Within r2SCAN0, Hf1 O4 Zn2 in C2/m, #12 is found to have a net magnetic moment μ of 0.00 μ_B/atom.
Within r2SCAN+U+rVV10, C6H12MnO14P2 in P-1, #2 is found to have a number of electrons in occupied 3d states per Mn atom of 5.1, a band center ε_3d − E_VBM of occupied Mn states of -1.79 eV, a number of electrons in occupied 1s states per H atom of 0.4, a band center ε_1s − E_VBM of occupied H states of -7.40 eV, a number of electrons in occupied 2p states per C atom of 2.3 and a band center ε_2p − E_VBM of occupied C states of -5.45 eV.
Y2SSeH2 in P-3m1 was studied in QSGW, where its computed band-gap energy equals 3.30 eV.
Within PBEsol, Al5 Ni1 Pd4 in P4/mmm, #123 is found to have a bulk modulus B_0 of 171 GPa.
Electron transport in Ag1 F10 P1 Xe2 in I4/mcm, #140 was studied in HSE06 + spin-orbit coupling, where its thermoelectric power at 600 K and a carrier density of 1e+18 cm⁻³ equals -684 μV K⁻¹, its thermoelectric power at 600 K and a carrier density of 1e+19 cm⁻³ equals -486 μV K⁻¹, its thermoelectric power at 600 K and a carrier density of 1e+20 cm⁻³ equals -293 μV K⁻¹ and its thermoelectric power at 600 K and a carrier density of 1e+21 cm⁻³ equals -125 μV K⁻¹.
Mg2LaTaO6 in R-3 (+1% uniaxial strain along [11-20]) was studied in AM05 (remark: doubtful), where its CBM effective mass equals 1.43 m_e.
Within r2SCAN+rVV10, Au2 Mg1 Mn2 Sn1 in Imm2, #44 (remark: not the ground state; doubtful: the cell and its end members may not have kept one structure) is found to have a ΔE_mix vs. F-43m MgMn4Sn and F-43m MgAu4Sn of -319.9 meV/atom.
Ag1 Al2 Ga1 Sc4 in R-3m, #166 was studied in r²SCAN, where its number of electrons in occupied 3d states per Sc atom equals 1.9, its occupied Sc 3d band center relative to the Fermi level equals -1.80 eV, its number of electrons in occupied 4d states per Ag atom equals 9.7, its occupied Ag 4d band center relative to the Fermi level equals -5.27 eV, its number of electrons in occupied 4s states per Ga atom equals 1.2 and its occupied Ga 4s band center relative to the Fermi level equals -6.73 eV.
Nd2 Ni12 P7 in P-6, #174 was studied in r²SCAN, where its shear elastic modulus equals 78 GPa and its Young's modulus equals 204 GPa.
Within r²SCAN, Pt2 Ta1 in Cmcm, #63 (evaluated at temperature T = 600 K) is found to have a 50% thermal conductivity accumulation frequency of 52 cm⁻¹ and a 90% thermal conductivity accumulation frequency of 117 cm⁻¹.
Within r2SCAN+U, Fe1 Mg2 O6 Pt1 in R3, #146 (evaluated at temperature T = 300 K) is found to have a percentage ratio of third-order to harmonic forces under classical thermal sampling of 15, a Γ_4ph as a percentage of Γ_total for heat-carrying phonons of 4 and a wave-like tunneling share of κ_L in percent of 3.
As1 Cl6 Cs1 Na1 in P312, #149 was studied in r2SCAN+rVV10, where its enthalpy of formation equals -1.37 eV atom⁻¹.
Zn2SiO4-V in Imma was studied in PET-OMAD-S (machine-learned potential), where its cell volume per atom equals 9.9 Å³ per atom. When Zn2SiO4 (Imma) is measured, the volume is 9.90 Å³/atom (diffraction).
Within r2SCAN, from the optical spectrum, Cu6 In6 Lu1 in Immm, #71 is found to have an ω_p,intra of 5.33 eV.
Fe2 La2 O7 in Fd-3m, #227 was studied in r2SCAN+U, where its enthalpy of formation equals -2.45 eV atom⁻¹.
Within r²SCAN, Ca1 Pt2 Sc1 in P4/mmm, #123 is found to have a shortest Sc–Pt distance of 2.79 Å and a shortest Ca–Pt distance of 3.08 Å.